γ-CuI (No. 216); GGA-PBEsol; mean coefficient of linear thermal expansion at room temperature: 13.90 ×10⁻⁶ K⁻¹; mean Gruneisen parameter ⟨γ⟩ (300 K): 1.339; heat capacity C_p at room temperature: 49.38 J/(mol K); entropy S at T = 298.15 K: 88.90 J/(mol K) [experiment: linear thermal expansion coefficient 19.2 10⁻⁶/K, heat capacity 54.1 J/(mol K) (298 K), standard entropy 96.7 J/(mol K) (298 K)]
NaCl-type NTh; PBEsol with the coupling to phonons; linear specific heat coefficient: 3.64 mJ/(mol K²) [experiment: Sommerfeld coefficient 3.1 mJ/(mol K²)]
B6Ba2O11 (No. 43); r2SCAN, harmonic; r2SCAN first phonon gap ω_top/ω_bottom (no gap = 1): 1.03; phonon zero-point energy computed with the r2SCAN functional: 112.9 meV/atom; lattice vibrational entropy (r2SCAN, T = 298 K): 258 J/(mol K)
Bi5La3Li (No. 193); PBEsol, quasi-harmonic to first order, at constant pressure, with the electrons' part, if any; PBEsol specific heat at constant pressure at room temperature: 232.2 J/(mol K)
Na3O4V (No. 121); PBEsol, harmonic; ratio of upper to lower edge frequency of the lowest phonon band gap (PBEsol, 1 if no gap): 1.13; PBEsol zero-point energy: 61.2 meV/atom; vibrational entropy at 298 K (PBEsol): 183.2 J/(mol K) [experiment: Na3O4V (cubic): standard entropy 189.5 J/(mol K) (298 K)]
KLaS2 (No. 166); GGA-PBEsol; lowest zone-center optical phonon frequency (negative if imaginary): 94.92 1/cm; mean coefficient of linear thermal expansion at room temperature: 15.76 ×10⁻⁶ K⁻¹; mean Gruneisen parameter ⟨γ⟩ (300 K): 1.343; heat capacity C_p at room temperature: 96.56 J/(mol K); entropy S at T = 298.15 K: 140.48 J/(mol K)
Al2O8PV (No. 5); r2SCAN+U, harmonic; r2SCAN+U top-to-bottom frequency ratio of the first phonon gap (1 if gapless): 1.02; E_ZPE (r²SCAN+U): 93.2 meV/atom; r2SCAN+U vibrational entropy S_vib at 298 K: 211 J/(mol K)
GaO4Ta (No. 7); r2SCAN, harmonic; r2SCAN first phonon gap ω_top/ω_bottom (no gap = 1): 1; phonon zero-point energy computed with the r2SCAN functional: 74.2 meV/atom; lattice vibrational entropy (r2SCAN, T = 298 K): 102.0 J/(mol K)
Cu3Te3Y (No. 148); a learned potential, quasi-harmonic to first order, at constant pressure, on a structure that the potential relaxed and DFT didn't; heat capacity at constant pressure at 300 K by a learned potential: 174.3 J/(mol K)
CsCl-type CoGa; GGA-PBEsol; mean coefficient of linear thermal expansion at room temperature: 11.59 ×10⁻⁶ K⁻¹; mean Gruneisen parameter ⟨γ⟩ (300 K): 2.079; heat capacity C_p at room temperature: 47.98 J/(mol K); entropy S at T = 298.15 K: 57.92 J/(mol K)
rock-salt AsTh; PBEsol, quasi-harmonic to first order, at constant pressure; PBEsol specific heat at constant pressure at room temperature: 49.4 J/(mol K)
CMn2O6Pb (No. 1); a learned potential, harmonic, at constant volume, on a structure that the potential relaxed and DFT didn't; harmonic phonon heat capacity at 298 K calculated with a machine-learned potential: 177 J/(mol K)
GeN4SiZn2 (No. 7), element: Ge; r2SCAN+rVV10, harmonic, at constant volume; harmonic heat capacity C_V at 298 K (r2SCAN): 132.8 J/(mol K)
IrPd (No. 123); GGA-PBEsol; mean coefficient of linear thermal expansion at room temperature: 8.220 ×10⁻⁶ K⁻¹; mean Gruneisen parameter ⟨γ⟩ (300 K): 2.519; heat capacity C_p at room temperature: 50.28 J/(mol K); entropy S at T = 298.15 K: 71.38 J/(mol K)
Be4S3Te (No. 215); PET-OMAD-S (machine-learned potential); mean coefficient of linear thermal expansion at room temperature: 6.829 ×10⁻⁶ K⁻¹; mean Gruneisen parameter ⟨γ⟩ (300 K): 0.843; heat capacity C_p at room temperature: 153.28 J/(mol K); entropy S at T = 298.15 K: 148.64 J/(mol K)
AlAs2B (No. 115); GGA-PBEsol; lowest zone-center optical phonon frequency (negative if imaginary): 117.6 1/cm; mean coefficient of linear thermal expansion at room temperature: 4.598 ×10⁻⁶ K⁻¹; linear thermal expansion coefficient perpendicular to the c axis at room temperature: 4.591 ×10⁻⁶ K⁻¹; linear thermal expansivity along c at room temperature: 4.614 ×10⁻⁶ K⁻¹; mean Gruneisen parameter ⟨γ⟩ (300 K): 0.700; heat capacity C_p at room temperature: 81.80 J/(mol K)
B6Nb2Ti (No. 166); GGA-PBEsol; mean coefficient of linear thermal expansion at room temperature: 5.018 ×10⁻⁶ K⁻¹; mean Gruneisen parameter ⟨γ⟩ (300 K): 1.491; heat capacity C_p at room temperature: 142.02 J/(mol K); entropy S at T = 298.15 K: 101.43 J/(mol K)
CeTi2O6 (C2/m); a learned potential, quasi-harmonic to first order, at constant pressure, on a structure that the potential relaxed and DFT didn't; heat capacity at constant pressure at 300 K by a learned potential: 171.9 J/(mol K) [experiment: heat capacity 173 J/(mol K) (298.15 K, adiabatic calorimetry)]
AlB2 (No. 191); PBEsol, harmonic, at constant volume; PBEsol harmonic phonon heat capacity C_V at 298 K: 47.7 J/(mol K) [experiment: heat capacity 43.64 J/(mol K) (AlB2 type)]
B2 CdSc; PBEsol, quasi-harmonic to first order, at constant pressure; PBEsol specific heat at constant pressure at room temperature: 50.4 J/(mol K)
FeLi4Ni4O9 (No. 12); r2SCAN+U, harmonic, at constant volume; vibrational heat capacity C_v at 298 K from r2SCAN+U harmonic phonons: 347 J/(mol K)
body-centered cubic Mo, under 7.5 GPa; PET-OMAD-S (machine-learned potential); mean coefficient of linear thermal expansion at room temperature: 4.974 ×10⁻⁶ K⁻¹; mean Gruneisen parameter ⟨γ⟩ (300 K): 1.674; heat capacity C_p at room temperature: 23.26 J/(mol K); entropy S at T = 298.15 K: 27.93 J/(mol K) [experiment: Mo (Im-3m) at ambient pressure: linear thermal expansion coefficient 5 10⁻⁶/K (at STP), Grüneisen parameter 1.647 (derived from tabulated expansion, bulk modulus, density and specific heat); Mo (bcc, Im-3m) at ambient pressure: heat capacity 23.7 J/(mol K), standard entropy 28.58 J/(mol K) (298 K)]
MoW3 (No. 225); PET-OMAD-S (machine-learned potential); mean coefficient of linear thermal expansion at room temperature: 5.215 ×10⁻⁶ K⁻¹; mean Gruneisen parameter ⟨γ⟩ (300 K): 1.786; heat capacity C_p at room temperature: 95.28 J/(mol K); entropy S at T = 298.15 K: 130.16 J/(mol K)
As3Ga4Sb (No. 215); GGA-PBEsol; lowest zone-center optical phonon frequency (negative if imaginary): 64.03 1/cm; mean coefficient of linear thermal expansion at room temperature: 6.418 ×10⁻⁶ K⁻¹; mean Gruneisen parameter ⟨γ⟩ (300 K): 0.759; heat capacity C_p at room temperature: 188.32 J/(mol K); entropy S at T = 298.15 K: 277.28 J/(mol K)
Cd7I2Te6 (No. 115); PET-MAD, harmonic (on a structure that the potential relaxed and DFT didn't); first phononic band gap edge ratio from a machine-learned interatomic potential (upper/lower, 1 when there is no gap): 1; MLIP zero-point energy E_ZPE: 17.2 meV/atom; S_vib (298 K, MLIP): 754 J/(mol K); harmonic phonon heat capacity at 298 K calculated with a machine-learned potential: 366 J/(mol K)
zinc-blende InP (No. 216); PET-OMAD-S (machine-learned potential); mean coefficient of linear thermal expansion at room temperature: 3.966 ×10⁻⁶ K⁻¹; mean Gruneisen parameter ⟨γ⟩ (300 K): 0.515; heat capacity C_p at room temperature: 45.26 J/(mol K); entropy S at T = 298.15 K: 64.14 J/(mol K) [experiment: linear thermal expansion coefficient 4.5 10⁻⁶/K (zincblende, 298 K), Grüneisen parameter 0.6 (high-temperature value, thermal expansion), heat capacity 45.4 J/(mol K) (sphalerite, 298.2 K), standard entropy 59.8 J/(mol K) (298 K)]
AsBSi8 (No. 1); PBEsol, quasi-harmonic to first order, at constant pressure, with the electrons' part, if any; PBEsol specific heat at constant pressure at room temperature: 196 J/(mol K)
H3OsSc (No. 63), element: H; PET-OMat, harmonic (on a structure that the potential relaxed and DFT didn't); first phononic band gap edge ratio from a machine-learned interatomic potential (upper/lower, 1 when there is no gap): 1.72; MLIP zero-point energy E_ZPE: 128.7 meV/atom; S_vib (298 K, MLIP): 80.0 J/(mol K); harmonic phonon heat capacity at 298 K calculated with a machine-learned potential: 68.5 J/(mol K); H phonon band center (MLIP): 1051 1/cm; 1D u_rms (H, 298 K, ML potential): 0.158 Å
MoNb (No. 221); GGA-PBEsol; mean coefficient of linear thermal expansion at room temperature: 5.465 ×10⁻⁶ K⁻¹; mean Gruneisen parameter ⟨γ⟩ (300 K): 1.597; heat capacity C_p at room temperature: 47.56 J/(mol K); entropy S at T = 298.15 K: 57.86 J/(mol K)
2H-SZn; GGA-PBEsol; lowest zone-center optical phonon frequency (negative if imaginary): 68.95 1/cm; mean coefficient of linear thermal expansion at room temperature: 6.502 ×10⁻⁶ K⁻¹; linear thermal expansion coefficient perpendicular to the c axis at room temperature: 6.879 ×10⁻⁶ K⁻¹; linear thermal expansivity along c at room temperature: 5.747 ×10⁻⁶ K⁻¹; mean Gruneisen parameter ⟨γ⟩ (300 K): 0.792; heat capacity C_p at room temperature: 45.20 J/(mol K) [experiment: linear thermal expansion coefficient 6.2 10⁻⁶/K (wurtzite 2H, 298 K, average coefficient); SZn (cubic, F-43m): heat capacity 45.8 J/(mol K) (300 K); SZn (phase not stated): Grüneisen parameter 0.63 (298 K)]
BaCl8Sr3 (No. 221); PET-OMAD-S (machine-learned potential); mean coefficient of linear thermal expansion at room temperature: 23.95 ×10⁻⁶ K⁻¹; mean Gruneisen parameter ⟨γ⟩ (300 K): 1.849; heat capacity C_p at room temperature: 300.6 J/(mol K); entropy S at T = 298.15 K: 472.9 J/(mol K)
elpasolite Cs2F6KV; PBEsol, quasi-harmonic to first order, at constant pressure; PBEsol specific heat at constant pressure at room temperature: 241 J/(mol K)